Mn3Si (space group I4/mmm) by r2SCAN meta-GGA -> atomic volume 12.0 Å³/atom [experiment: Mn3Si (Fm-3m): volume 11.71 Å³/atom (diffraction)]